tetragonal AgAlGeSe4 (space group I-4), at 300 K by r²SCAN+rVV10 => frequency at which the normalised accumulated lattice thermal conductivity reaches 50% 24 cm^-1, frequency at which the normalised accumulated lattice thermal conductivity reaches 90% 68 cm^-1
triclinic C6H8Cl2CuN4 (space group P-1) by r²SCAN+rVV10 => elastic modulus c11 25.5 GPa, elastic modulus c12 8.3 GPa, elastic modulus c13 11.5 GPa, elastic modulus c22 35.7 GPa, elastic modulus c23 19.3 GPa, elastic modulus c33 28.1 GPa
tetragonal CaLaCu2O5 (space group P4/mmm) by r2SCAN => main component V_zz of the EFG tensor at Ca -1.41 ×10²¹ V/m², (V_xx − V_yy)/V_zz at the Ca site 0.00, size of the Ca NMR quadrupolar coupling C_Q 1.39 MHz, highest NQR transition frequency for Ca 0.298 MHz, main component V_zz of the EFG tensor at La 1.51 ×10²¹ V/m², (V_xx − V_yy)/V_zz at the La site 0.00
BaSrAgCuO4 (space group Pmmm) by WC => density of states within about 0.4 eV of the Fermi energy 0.225 states/eV per atom
tetragonal RhCo3Al4 (space group P4/mmm), +0.75% uniaxial strain along [001] by PBEsol => density of states within about 0.2 eV of the Fermi energy 0.510 states/eV per atom, strain-induced change in total energy 0.450 meV per atom, σ (uniaxial, tension positive) 1.827 GPa
triclinic C6H20CuMnO16 (space group P-1) by r²SCAN+U+rVV10 => V/N 8.4 Å³/atom; vs measured: volume = 8.78 Å³/atom (293 K, diffraction)
monoclinic Ag2HgGeS4 (space group Pc), Ge_{Hg} defect by r²SCAN with HSE06 band edges (remark: further charges may be stable) => ZPL energy for hole capture by the 0 charge state 0.80 eV, d_FC (hole capture, initial charge state 0) 0.37 eV, mean phonon energy E_ph for capture of a hole by the 0 charge state 26 meV, lower bound on the Huang–Rhys factor S for hole capture in charge state 0 14.2, classical hole capture barrier from the configuration coordinate diagram (initial charge 0) 0.12 eV, PL band maximum ħω_max for radiative capture of a VBM hole in charge state 0 0.43 eV
PdB2O4 (space group I-42d), Pd vacancy, site 4a at 0 0 0, in the growth that favours it most by r²SCAN with HSE06 band edges (remark: further charges may be stable) => formation energy (E_F = E_g/2) 2.15 eV
AlVO(BO3) (space group Pnma) by r²SCAN+U => shear modulus μ 93 GPa, modulus of elasticity 240 GPa
triclinic copper tungstate (space group P-1), at 300 K by r2SCAN => κ_L ∥ a (within one 100 nm grain) 3.3 W/mK, lattice thermal conductivity κ_L of an individual 100 nm crystallite along the b axis 2.9 W/mK, κ_L along c in a single 100 nm grain 3.5 W/mK
triclinic Ba6Co5O15 (space group P1) by r²SCAN+U => effective electron mass at 3° to the [110] direction 45 m₀
cubic Cs2PdF6 (space group Fm-3m), p-type conduction by HSE06 + spin-orbit coupling (remark: The holes are so heavy that they may hop rather than move in bands, which the calculation assumes) => maximum power factor per unit relaxation time (PF/τ) at 300 K 3.6 ×10¹⁰ W/(m K² s), maximum power factor per unit relaxation time (PF/τ) at 600 K 6.6 ×10¹⁰ W/(m K² s), maximum power factor per unit relaxation time (PF/τ) at 900 K 7.2 ×10¹⁰ W/(m K² s)
triclinic FrCsBr2Cl2 (space group P-1) by HSE06 => highest zone-center phonon frequency of the computed cell 260.1 cm^-1, energy relative to the composition-weighted average of FrBrCl and CsBrCl in their C2/m forms 0.628 meV per atom
wurtzite zinc selenide (space group P63mc), -3% biaxial strain in the (10-10) plane by PBEsol => minimum optical phonon frequency ω_min at the Γ point (imaginary modes negative) 39.72 cm^-1, ⟨ε_∞⟩ 7.211, mean long-wavelength refractive index 2.685; vs measured: unstrained ZnSe (F-43m): refractive index = 2.62 (average index, visible); unstrained ZnSe (phase not stated): electronic permittivity = 5.9 (optical dielectric constant)
monoclinic Sc12C5O (space group C2/m) by r2SCAN => volume scaling exponent of the magnetic moment 0.94, bulk modulus B 85.9 GPa
triclinic CuSO4·H2O (space group P-1) by r2SCAN => largest phonon frequency in the Brillouin zone 3496 cm^-1, maximum ω_LO(Γ) 3496 cm^-1, ⟨ω_ph⟩ 754 cm^-1, Debye temperature from the mean phonon frequency 1446 K, width of the largest phonon bandgap 1651 cm^-1, ZPVE 140.2 meV per atom
In2Ga2Al3Sb7 (space group R3m) by PET-MAD-S 1.6 (machine-learned potential) (remark: without LO-TO splitting) => maximum zone-center phonon frequency (no LO-TO splitting) 319 cm^-1
SrAg2MgCl6 (space group R3) by r²SCAN+rVV10 => average electron effective mass 0.40 m₀
cubic Y3Rh4Ge13 (211) (space group Pm-3n) by r2SCAN => work function 4.29 eV
tetragonal Ca2Cu4SnGe3 (space group P-4m2) by r2SCAN => theoretical band gap 0.00 eV
trigonal EuZn2P2 (space group P-3m1) by r2SCAN => theoretical band gap 0.00 eV
orthorhombic YSc5In6 (space group Immm) by r2SCAN (remark: metallic, and in good metals electrons carry most of the heat) => bulk/shear modulus ratio 1.87, longitudinal wave speed c_L 4.43 km s⁻¹, sound velocity v_T (shear mode) 2.48 km s⁻¹, Debye-averaged speed of sound 2.76 km s⁻¹, Debye characteristic temperature 289 K, minimum phonon thermal conductivity 0.65 W/mK
tetragonal MgTi2Ir2CuGa2 (space group P-4m2) by r2SCAN (remark: metallic, and in good metals electrons carry most of the heat) => bulk/shear modulus ratio 3.45, longitudinal wave speed c_L 4.88 km s⁻¹, sound velocity v_T (shear mode) 2.23 km s⁻¹, Debye-averaged speed of sound 2.52 km s⁻¹, Debye characteristic temperature 308 K, minimum phonon thermal conductivity 0.88 W/mK
tetragonal Sn2MoO6 (space group P42/mnm), recoil-free γ-ray resonance absorption by tin-119 by r2SCAN => isomer shift (IS) at the Sn site relative to CaSnO3 or SnO2 0.17 mm/s, quadrupolar splitting for Sn -0.53 mm/s, main component V_zz of the EFG tensor at Sn 6.43 ×10²¹ V/m², (V_xx − V_yy)/V_zz at the Sn site 0.08
TbB3O6 (space group Pbcn) by r2SCAN => effective hole mass along the crystallographic c axis 1.3 m₀, m_h* along a 3.4 m₀, effective mass of holes in the b direction 6.0 m₀
CsSnSe2S (space group P-1), at 300 K by r²SCAN+rVV10 => lattice contribution to the thermal conductivity 0.86 W/mK, phonon thermal conductivity of the isotopically pure crystal 0.87 W/mK, κ_lat (grain size 100 nm) 0.68 W/mK, lattice thermal diffusivity 0.69 mm²/s, constant-volume heat capacity 1.24 MJ/(m³ K), mode-heat-capacity-weighted average anharmonic linewidth as a percentage of frequency 3.4
I-42d ZnSnAs2(110) on I-42d CuGaTe2(110) by r²SCAN+rVV10 with HSE06 band edges (remark: not checked against measurements) => barrier height for holes going from ZnSnAs2 to CuGaTe2 -0.09 eV, barrier height for electrons going from CuGaTe2 to ZnSnAs2 -0.65 eV
tetragonal PtNi2Si (space group I4/mcm) by r2SCAN => V/N 12.0 Å³/atom
two-layer pseudowollastonite (calcium metasilicate) (space group C2/c), mobile electrons by r²SCAN + spin-orbit coupling => absolute Seebeck coefficient S(T = 300 K) at doping level N = 1e+18 cm⁻³ -400 uV/K, absolute Seebeck coefficient S(T = 300 K) at doping level N = 1e+19 cm⁻³ -210 uV/K, absolute Seebeck coefficient S(T = 300 K) at doping level N = 1e+20 cm⁻³ -66 uV/K
monoclinic Sr5Al (space group C2/m) by r2SCAN => theoretical band gap 0.00 eV
orthorhombic CaY2S4 (space group Pnma), p-type conduction by HSE06 + spin-orbit coupling => absolute Seebeck coefficient S(T = 600 K) at doping level N = 1e+18 cm⁻³ 592 uV/K, absolute Seebeck coefficient S(T = 600 K) at doping level N = 1e+19 cm⁻³ 395 uV/K, absolute Seebeck coefficient S(T = 600 K) at doping level N = 1e+20 cm⁻³ 204 uV/K, absolute Seebeck coefficient S(T = 600 K) at doping level N = 1e+21 cm⁻³ 57 uV/K
SrZn2Sb2 (space group P-3m1), Ho on Sr's site by HSE06 (remark: 4f levels left out) => (+1/0) thermodynamic transition level above the valence band edge 0.38 eV, (+1/0) thermodynamic transition level below the conduction band edge 0.00 eV